Laboratory data

As measured, SiO2 (α-quartz, P3121, 9 atoms per cell) is found to have a cell volume of 113 Å³.
Tb2Ti2O7 (cubic pyrochlore, Fd-3m, 88 atoms per cell, approximate value) was studied experimentally, and its cell volume equals 1030 Å³.
MnTi4(PO4)6 (R-3, hexagonal axes, 105 atoms per cell, single crystal, X-ray diffraction) was studied experimentally, and its cell volume equals 1319 Å³.
As measured, RbGa3Se2O6F6 (P63mc, Z = 2, 293 K, diffraction) is found to have a cell volume of 521.6 Å³.
Cu4As2O9 (Pnma, Z = 4, diffraction) was studied experimentally, and its cell volume equals 729.7 Å³.
As measured, CsTbF5 (Cmce, Z = 8, 293 K, diffraction) is found to have a cell volume of 937.1 Å³.
H7PdC5SN3Cl2O (P212121, 80 atoms per cell, 294 K, diffraction) was studied experimentally, and its cell volume equals 969 Å³.
As measured, LiAlSiO4 (Pc, Z = 4, diffraction) is found to have a cell volume of 326.8 Å³.
PrCd (CsCl type (B2), Pm-3m, Z = 1) was studied experimentally, and its cell volume equals 56.18 Å³.
Al5Mo (P6322, 12 atoms per cell, diffraction) was studied experimentally, and its cell volume equals 185.1 Å³.
SmPo (Fm-3m, Z = 4, diffraction) was studied experimentally, and its cell volume equals 304 Å³.
H3C2N2 (C2/c, Z = 16, 153 K, diffraction) was studied experimentally, and its cell volume equals 1006 Å³.
UO2 (cubic, Fm-3m, Z = 4) was studied experimentally, and its cell volume equals 164.7 Å³.
As measured, TiAg (P4/mmm, Z = 1, diffraction) is found to have a cell volume of 34.33 Å³.
C4H4NO2S (P-1, Z = 4, 143 K, diffraction) was studied experimentally, and its cell volume equals 556.2 Å³.
Sc7As3 (tetragonal, I4/mcm, 80 atoms per cell, X-ray diffraction) was studied experimentally, and its cell volume equals 1659 Å³.
As measured, Ti3GeC2 (Ti3SiC2 type, P63/mmc, Z = 2) is found to have a cell volume of 145.6 Å³.
PbTe (cubic, Fm-3m, Z = 4) was studied experimentally, and its cell volume equals 274.6 Å³.
As measured, DyB2C2 (P4/mbm, Z = 2, diffraction) is found to have a cell volume of 101.1 Å³.
GaH12C4NCl4 (Pbcm, 88 atoms per cell, 226 K, diffraction) was studied experimentally, and its cell volume equals 1155 Å³.
As measured, NaTi2Al5O12 (Pbam, 40 atoms per cell, diffraction) is found to have a cell volume of 411.3 Å³.
NaSrAlF6 (Pna21, Z = 8, diffraction) was studied experimentally, and its cell volume equals 915.9 Å³.
As measured, NiSi (Pnma, 8 atoms per cell, powder X-ray diffraction) is found to have a cell volume of 97.07 Å³.
As measured, Mn3PtN (Pm-3m, Z = 1, 295 K) is found to have a cell volume of 62.67 Å³.